Experimentally, LiH3O2 (C2/m) has a volume of 7.59 Å³/atom (diffraction). Calculations on LiH₃O₂ [C2/m] with HSE06+D3 yield an average volume per atom of 7.3 Å3/atom.
With r²SCAN+rVV10, we obtain for BaCd₂Cl₆ [P3̄1m] an average volume per atom of 29.0 Å3/atom.
Calculations on W₅Pt [Cmmm] with HSE06 hybrid DFT yield an average volume per atom of 15.7 Å3/atom.
Calculations on Rb₅AgO₂Se [P4/mmm] with DFT (PBEsol) yield an average volume per atom of 31.8 Å3/atom.
Calculations on La₂HfO₅ [Pnma] with HSE06 hybrid DFT yield an average volume per atom of 16.3 Å3/atom.
In experiments on unstrained Bi (R-3m), the volume is 35.07 Å³/atom (78 K, diffraction). Calculations on rhombohedral bismuth (-1.5% axial strain in the [11̄00] direction) with HSE12s yield an average volume per atom of 35.8 Å3/atom.
Calculations on ZrNiAuAl [P3̄m1] with BEEF-vdW yield an average volume per atom of 17.0 Å3/atom.
With SevenNet-l3i5 (machine-learned potential), we obtain for MnPtNi4 [Cmmm] (+0.75% uniaxial strain along [100]) an average volume per atom of 12.0 Å3/atom.